First-principles data

LDA predicts that potassium magnesium carbonate [R$\bar{3}$m] has a bulk modulus B$_0$ of 74 GPa. In the lab, it shows a bulk modulus of 57 GPa (single crystal, synchrotron single-crystal XRD in a diamond-anvil cell).
r2SCAN gives Nb1 Ni1 P1 Zr1 [P2$_1$/m] a bulk modulus B$_0$ of 191 GPa.
r²SCAN+rVV10 gives C$_{10}$H$_2$F$_4$ [P2$_1$/c] a bulk modulus B$_0$ of 14 GPa.
r²SCAN+rVV10 predicts that Au2 In1 Sb1 Se4 [P1] has a bulk modulus B$_0$ of 23 GPa.